C22H12N2 [P21/c] / r2SCAN+rVV10 / volume: 9.8 Å³ per atom
Pd<sub>2</sub>PtZn<sub>3</sub> [P4/mmm, tetragonal] / r²SCAN / states at the Fermi level: 0.19 per eV per atom
AcSF [P4/nmm, tetragonal], magnesium dopant on an actinium site (MgAc) / r2SCAN with HSE06 band edges (remark: further charges may be stable) / emission width at 300 K (electron capture at charge 0): 0.54 eV
K<sub>2</sub>HgSiS<sub>3</sub>Se [Cm, monoclinic] / GGA-PBEsol / energy of formation: -0.81 eV per atom
LaNiPtZn [R3m, rhombohedral] / r²SCAN / resistivity times mean free path along worst axis: 25.7 ×10⁻¹⁶ Ω m²
Li<sub>6</sub>NiBr<sub>8</sub> [Fm-3m, cubic] / r2SCAN+U shifted to the HSE06 gap / onset of direct absorption at 10 per μm: 4.21 eV / direct absorption at 589 nm: 0.00 per μm / efficiency of an ideal solar cell 0.5 μm thick by direct absorption: 0.1 %
Sr<sub>2</sub>FeOsO<sub>6</sub> [Fm-3m, cubic] / r2SCAN+U / field gradient Vzz (O): 7.65 ×10²¹ V/m² / field gradient's asymmetry (O): 0.00 / quadrupole coupling size (O): 4.73 MHz / highest NQR line (O): 1.42 MHz
YbSc2Bi [Cmcm] / r2SCAN+rVV10 / mean Bader charge (Yb): 1.26 e / mean Bader charge (Sc): 0.61 e / mean Bader charge (Bi): -2.00 e
Sc<sub>4</sub>N<sub>2</sub>Te<sub>3</sub> [Pnma, orthorhombic], uniaxially strained by +3% along [100], zero transverse strain / HSE / calculated smallest direct gap: 1.704 eV / energy relative to the unstrained cell: 6.934 meV/atom / uniaxial stress, positive in tension: 3.154 GPa
Fe<sub>2</sub>Rh<sub>3</sub>Pt<sub>2</sub> [C2/m, monoclinic] / GGA-PBEsol (remark: not the ground state) / density of states within about 0.2 eV of the Fermi level: 1.230 states/eV per atom / spin polarisation near the Fermi level: 1.12 % / largest spin moment on one atom: 2.929 μB
Ca<sub>2</sub>MgAg [P4/mmm, tetragonal] / r²SCAN / electrons per atom (filled shells, Ag 4d): 9.9 / band centre from the Fermi level (filled shells, Ag 4d): -4.92 eV
silicon monotelluride [Cm, monoclinic], p-type transport / r2SCAN with spin–orbit coupling (remark: The undoped crystal's own electrons and holes change the coefficient by 10 μV/K or more up to 10¹⁸ per cm³ at 600 K and up to 10¹⁹ at 900 K, and the second set's often at heavier doping and lower temperature too. Those values, of which some even have their sign reversed, hang on the gap, and on giving electrons and holes the same relaxation time. r2SCAN usually makes a gap too narrow. HSE06 gives these bands a gap of 0.92 eV) / Seebeck coefficient at 300 K (doping 1e+18 per cm³): 549 μV/K / Seebeck coefficient at 300 K (doping 1e+19 per cm³): 351 μV/K / Seebeck coefficient at 300 K (doping 1e+20 per cm³): 163 μV/K / Seebeck coefficient at 300 K (doping 1e+21 per cm³): 42 μV/K
Cm(CN<sub>2</sub>)F [Cmcm, orthorhombic] / r²SCAN / sizes of spin moments (with spin-orbit coupling, Cm): 6.36 μB
CaSc2O4 [Pnma] / r²SCAN / volume: 11.7 Å³ per atom [experiment: volume = 11.80 Å³/atom (diffraction)]
Ni4Ta2O9 [P-3c1] / r2SCAN+U / elastic constant (C11): 302 GPa / elastic constant (C12): 145 GPa / elastic constant (C13): 132 GPa / elastic constant (C33): 305 GPa / elastic constant (C44): 70.9 GPa / elastic constant (C14): 5.1 GPa
CaMg<sub>14</sub>MnO<sub>16</sub> [P4/mmm, tetragonal] / r2SCAN+U / volume: 9.7 Å³ per atom
CaCoIn<sub>5</sub> [P4/mmm, tetragonal] / r²SCAN / mean Bader basin volume (Ca): 13.9 Å³ / mean Bader basin volume (Co): 16.2 Å³ / mean Bader basin volume (In): 25.6 Å³
cubic Y2O3 [Ia-3], Ca on Y's site next to interstitial H / HSE / binding energy (positive if they attract) (Fermi level at mid-gap): 0.47 eV / binding energy (positive if they attract) (Fermi level at the conduction band's bottom): -0.29 eV / binding energy (positive if they attract) (between neutral defects): 5.05 eV
(10-11)-oriented SnGeSe<sub>2</sub> surface [R3m, rhombohedral] / r²SCAN / surface energy: 0.26 J/m²
Fe2GeO5 [Cmcm], (001) surface, 14.2 Å film / HSE12 / calculated band gap: 2.59 eV
TlCaTiBr<sub>6</sub> [C2/c, monoclinic] / r2SCAN+U+rVV10 / net moment: 0.11 μB per atom
La2YCoBi [P4/mmm, tetragonal] / r2SCAN+rVV10 / states at Fermi level with spin-orbit coupling: 0.78 per eV per atom
cadmium telluride [Pnma, orthorhombic] / PET-MAD-S 1.6 (machine-learned potential) / volume: 34.6 Å³ per atom [experiment: CdTe (F-43m): volume = 34.01 Å³/atom (diffraction)]
tetragonal lead titanate, vacancy on the titanium sublattice (VTi), at the allowed chemical potentials that minimize its formation energy / r2SCAN with HSE06 band edges / formation energy with Fermi level in mid gap: 0.85 eV
Zr<sub>4</sub>InC<sub>2</sub>Bi [P-6m2, hexagonal] / r²SCAN / volume: 18.6 Å³ per atom
(001)-oriented MnIr<sub>5</sub> surface [P2/m, monoclinic], outermost layer 2 Ir, subsurface MnIr / r²SCAN / work function: 5.32 eV
Tl<sub>2</sub>HgI<sub>2</sub>F<sub>2</sub> [C2/m, monoclinic] / r2SCAN+rVV10 / hole density of states mass: 3.4 m_e / effective density of valence states at 300 K: 1.6e+20 per cm³ / distance to the next valence band: 0.05 eV
Ba2La2NiTe2O12 [R-3] / r2SCAN+U / rms displacement along one axis at 0 K (Ba): 0.037 Å / rms displacement along one axis at 0 K (La): 0.033 Å / rms displacement along one axis at 0 K (Ni): 0.039 Å / rms displacement along one axis at 0 K (Te): 0.028 Å / rms displacement along one axis at 0 K (O): 0.058 Å
Rh<sub>4</sub>IrPt<sub>7</sub> [P-3m1, trigonal] / r²SCAN / elastic constant (C11): 420 GPa / elastic constant (C12): 230 GPa / elastic constant (C13): 202 GPa / elastic constant (C33): 447 GPa / elastic constant (C44): 98.1 GPa / elastic constant (C14): 20.3 GPa
Sc5RuPt4 [P4/mmm] / r²SCAN / unscreened plasma energy of free electrons: 6.05 eV / least unscreened plasma energy over polarisations: 5.96 eV / lowest plasmon: 11.98 eV / plasmonic quality −ε1/ε2 at 633 nm: 0.88 / sunlight absorbed by an opaque piece: 36 % / daylight through a 10 nm film: 49 %
Sr2Zn3Ga4Sn [P-4m2] / r²SCAN / unscreened plasma energy of free electrons: 4.93 eV / least unscreened plasma energy over polarisations: 2.47 eV / lowest plasmon: 12.63 eV / sunlight absorbed by an opaque piece: 39 % / daylight through a 10 nm film: 17 % / width of hyperbolic range: 0.00 eV
selenium(10-10) (P3<sub>1</sub>21) grown on silicon(111) (Fd-3m) / r2SCAN+rVV10 with HSE06 band edges / valence offset (film less substrate): -0.131 eV / conduction offset (film less substrate): 0.328 eV